{"formula": "CaMgSn2P4", "sg": "I-4", "xc": "HSE06", "calculated energy gap [eV]": 2.00}
{"formula": "Li2Ba2BiSb", "sg": "Imma", "case": "-2% biaxial strain in the (001) plane", "xc": "HSE06", "calculated energy gap [eV]": 0.62}
{"formula": "CuP2ScSe6", "sg": "P-31c", "xc": "HSE06+D3(BJ)", "calculated energy gap [eV]": 1.70}
{"formula": "KNbSe4Sr", "sg": "P2_1/m", "xc": "r2SCAN+rVV10", "calculated energy gap [eV]": 1.85}
{"formula": "Na3AgF3Br", "sg": "Pm-3m", "xc": "GGA-PBEsol", "calculated energy gap [eV]": 1.54}
{"formula": "magnesium metastannate", "sg": "Imma", "xc": "HSE06", "calculated energy gap [eV]": 3.12, "experiment": "MgSnO3 (phase not stated): optical gap = 3.38 eV (film, direct allowed, spray-deposited from 1:1 Mg:Sn solution, annealed at 500 C, Tauc plot)"}
{"formula": "La5Ag", "sg": "P4/mmm", "xc": "r²SCAN", "calculated energy gap [eV]": 0.00}
{"formula": "tetragonal AIS", "xc": "HSEsol+SOC", "calculated energy gap [eV]": 1.40, "experiment": "band gap = 1.87 eV (300 K)"}
{"formula": "GeSe4Sn", "sg": "P222_1", "case": "(2+2) SL", "xc": "DD-PBE0", "calculated energy gap [eV]": 2.35}
{"formula": "NiSi2Y", "sg": "R-3m", "xc": "HSE06", "calculated energy gap [eV]": 0.00}
{"formula": "La3Ga5SnO14", "sg": "P321", "xc": "HSE06", "calculated energy gap [eV]": 5.20, "experiment": "band gap = 4.6 eV (langasite family)"}
{"formula": "TiZrV2Se8", "sg": "P2/m", "case": "at 1 GPa", "xc": "HSE06+D3(BJ)", "calculated energy gap [eV]": 0.00}
{"formula": "Ba3I2O5Sc2", "sg": "I4/mmm", "xc": "HSE06", "calculated energy gap [eV]": 4.88}
{"formula": "Ga9Rh4Sc11", "sg": "Cmmm", "xc": "r²SCAN", "calculated energy gap [eV]": 0.00}
{"formula": "AlB2InN4", "sg": "Pm", "xc": "evGW@r2SCAN", "calculated energy gap [eV]": 3.91}
{"formula": "BaAgRhF6", "sg": "P312", "xc": "HSE06", "calculated energy gap [eV]": 4.41}